When Sn₂CuCoZr₂ [P3m1, trigonal] is calculated with r²SCAN, the volume is 19 Å³/atom.

When FeSi-type ruthenium monosilicide is calculated with CHGNet 0.3.0+D3(BJ) (machine-learned potential), the volume is 13 Å³/atom.

We ran PBEsol on cubic SrRuO3 [Pm-3m] (at 10 GPa) and found that its volume is 11 Å³/atom. Experimentally, SrRuO3 (Pnma) at ambient pressure has a volume of 12.08 Å³/atom (diffraction).

When Tl4Al3Si3O12Cl [P-43n] is calculated with r²SCAN, the volume is 18 Å³/atom.